Calculated properties

Compound, Space group, Theory, Mean atomic volume [Å3/atom], lab value
vacancy-ordered double perovskite Cs₂PtCl₆, -, r²SCAN, 30.5, volume 29.41 Å³/atom (diffraction)
CaAl₂Si₂, No. 164, PET-OMAD-S (machine-learned potential), 20.6, volume 21.11 Å³/atom (diffraction)